According to DFT (PBEsol), Pt5W (space group No. 123) (at 20 GPa) has a density of states within about 0.2 eV of the Fermi energy of 1.091 states/eV per atom.
At the r2SCAN meta-GGA level, BSiTi3 (space group No. 63) (at 2 GPa) shows a density of states within about 0.2 eV of the Fermi energy of 0.636 states/eV per atom.
At the DFT-LDA level, AlCdZr2 (space group No. 123) shows a density of states within about 0.2 eV of the Fermi energy of 0.748 states/eV per atom, an average electron speed at the Fermi level of 3.493 10⁵ m/s, a Hill shear modulus of 46.50 GPa, a Hill Young's modulus E_H of 122.5 GPa, a second-order elastic constant C11 of 142.3 GPa and a second-order elastic constant C12 of 97.66 GPa.
At the r2SCAN meta-GGA level, Cr3Hf2Mn (space group No. 166) shows a density of states within about 0.2 eV of the Fermi energy of 0.580 states/eV per atom.
At the r2SCAN meta-GGA level, AlGa2Ni3 (space group No. 123) shows a density of states within about 0.2 eV of the Fermi energy of 0.416 states/eV per atom.
At the MS1 level, the (110) face of AgCa2In (space group No. 51) (thickness t = 9.1 Å) shows a density of states within about 0.2 eV of the Fermi energy of 0.705 states/eV per atom.
According to DFT (PBEsol), Al3Ni4W (space group No. 139) (-2% uniaxial deformation along [001]) has a density of states within about 0.2 eV of the Fermi energy of 0.482 states/eV per atom, an E(ε) − E(0) of 2.023 meV per atom and a uniaxial stress σ (positive in tension) of -3.040 GPa.
At the r2SCAN meta-GGA level, Au3TaTe4 (space group No. 111) (+1% isotropic strain within the (001) plane) shows a density of states within about 0.2 eV of the Fermi energy of 0.086 states/eV per atom, an E(ε) − E(0) of 0.764 meV per atom and a mean in-plane stress σ_∥ (positive = tensile) of 0.435 GPa.
According to DFT (PBEsol), CaIrAl4Si2 (space group P4/mmm) (+3.6% shear strain between [100] and [001]) has a density of states within about 0.2 eV of the Fermi energy of 0.203 states/eV per atom, an E(ε) − E(0) of 4.242 meV per atom and a shear stress σ_s of 2.113 GPa.
At the optPBE-vdW level, MoNbTaW (space group No. 139) (-0.5% isotropic strain within the (001) plane) shows a density of states within about 0.2 eV of the Fermi energy of 0.640 states/eV per atom, an E(ε) − E(0) of 1.211 meV per atom and a mean in-plane stress σ_∥ (positive = tensile) of -2.018 GPa.
At the r2SCAN+rVV10 level, Mn4RhTa (space group No. 216) (remark: doubtful: the average over energy may be far from the value at the Fermi level itself, and can even change the other way) shows a density of states within about 0.2 eV of the Fermi energy of 0.846 states/eV per atom.
According to DFT (PBEsol), PdNi2Si4 (space group R-3m) has a density of states within about 0.2 eV of the Fermi energy of 0.281 states/eV per atom.
At the DFT-LDA level, As4GaIn3 (space group No. 139) (at 2 GPa) shows a density of states within about 0.2 eV of the Fermi energy of 0.537 states/eV per atom.
According to vdW-DF2, Ir8Ru (space group No. 139) has a density of states within about 0.2 eV of the Fermi energy of 0.862 states/eV per atom.
According to HSE06 hybrid DFT, InZr2 (space group No. 194) has a density of states within about 0.2 eV of the Fermi energy of 0.848 states/eV per atom, a Hill shear modulus of 52.52 GPa, a Hill Young's modulus E_H of 135.2 GPa, a second-order elastic constant C11 of 180.3 GPa, a second-order elastic constant C12 of 100.1 GPa and a second-order elastic constant C13 of 45.29 GPa.
Experiment gives HfN (Fm-3m) a plasma energy of 7.3 eV (film, 295 K, Drude-Lorentz fit to published optical spectra). According to DFT (PBEsol), rocksalt HfN (+3.6% [110]/[001] shear strain) has a density of states within about 0.2 eV of the Fermi energy of 0.296 states/eV per atom, an average electron speed at the Fermi level of 10.92 10⁵ m/s, an isotropically averaged Drude plasma energy of 9.205 eV, a direction-averaged ρλ of 6.659 10⁻¹⁶ Ω m², an E(ε) − E(0) of 5.096 meV per atom and a shear stress σ_s of 4.052 GPa.